First-principles data

When Cd2Sc3AlO8 in R-3m (on the lattice of Zn2Sc3AlO8) is calculated with PBEsol, the electron effective mass m* is 0.37 m0. We ran r2SCAN on AlBN₂ in No. 31 and found that its lowest zone-center optical phonon frequency (negative if imaginary) is 295.0 cm-1, its orientation-averaged phonon thermal conductivity at room temperature is 54.32 W/(m K) and its isotopically pure lattice thermal conductivity κ_pure at room temperature, averaged over x, y and z is 55.34 W/(m K). We ran r2SCAN on Ba₂Ca₃ in No. 64 and found that its intraband plasma frequency is 1.27 eV, its r.m.s. Fermi speed is 2.19 ×10⁵ m/s, its ρ·λ is 72.9 ×10⁻¹⁶ Ω m², its minimum plasma energy ħω_p is 0.98 eV, its largest principal value of ω_p is 1.43 eV and its resistivity × MFP along the best axis is 59.5 ×10⁻¹⁶ Ω m². We ran r2SCAN+rVV10 on PbBiSe₃ in No. 160 and found that its crystallographic density D_x is 7.68 g/cm^3, its decomposition energy (negative if stable) is 110 meV atom⁻¹, its cohesion energy is 3.13 eV per atom and its DOS at E_F is 0.70 per eV per atom. We ran r2SCAN on gamma-CuI in F-43m and found that its electronic contribution to the dielectric constant from r2SCAN is 5.77. Measurements on it find an electronic permittivity of 4.84. When Sr₂NiIr₃Si₄ in No. 115 is calculated with r2SCAN, the electronic DOS at the Fermi energy is 0.56 per eV per atom. We ran r2SCAN on K2Hg(BrO3)2(NO3)2 in Pnnm and found that its position of the highest-frequency peak in the nitrogen NQR spectrum is 0.114 MHz, its V_zz at the Br nucleus is -44.5 ×10²¹ V/m², its asymmetry parameter η of the Br EFG tensor is 0.05, its unsigned quadrupole coupling constant (QCC) of Br is 332 MHz and its position of the highest-frequency peak in the bromine NQR spectrum is 166 MHz. We ran r2SCAN on C15 NpNi₂ and found that its calculated band gap in the presence of spin-orbit coupling is 0.00 eV. When Gd₂CoSi₂ in No. 12 is calculated with r2SCAN, the PDOS(E_F) of gadolinium 5d orbitals per eV per atom of Gd is 0.55, the PDOS(E_F) of gadolinium 4f orbitals per eV per atom of Gd is 0.023, the PDOS(E_F) of cobalt 3d orbitals per eV per atom of Co is 1.05 and the PDOS(E_F) of silicon 3p orbitals per eV per atom of Si is 0.27. We ran r2SCAN on LaGd2Mg3Ir2Pt in Amm2 and found that its electronic DOS at the Fermi energy is 0.54 per eV per atom. When SmAcBe₂O₅ in No. 9 is calculated with r2SCAN (remark: without LO-TO splitting), the highest phonon wavenumber at q = 0 (without LO–TO splitting) is 878 cm-1. We ran r2SCAN+rVV10 on the (101̄0) facet of CH₃O₃PPb in No. 148 (outermost layer H (out of H₂O), subsurface H, HC (out of H₃CPO), H, H, CO, O (out of HO), H₂P (out of H₂CP), Pb, O, HO (out of H₂O) and CO) and found that its surface energy per unit area is 0.2 J/m^2. We ran r2SCAN on Mn₂Pd₃Pt₃ in No. 47 and found that its volume is 15 Å^3/atom. We ran r2SCAN+rVV10 on the (011) facet of CdSnAsP in No. 24 (outermost layer half a plane of As, subsurface Cd) and found that its avg. surface energy γ_s is 0.79 J/m^2 and its mean surface stress (f_xx + f_yy)/2 (tension positive) is 1.8 N/m. We ran r2SCAN on Y3Au5 in P-62m and found that its formation energy from the elements is -0.9 eV per atom. We ran PET-OMAD-S (machine-learned potential) on Cu₂CdIn₂Se₃S₂ in No. 8 and found that its lowest zone-center optical phonon frequency (negative if imaginary) is 35.90 cm-1.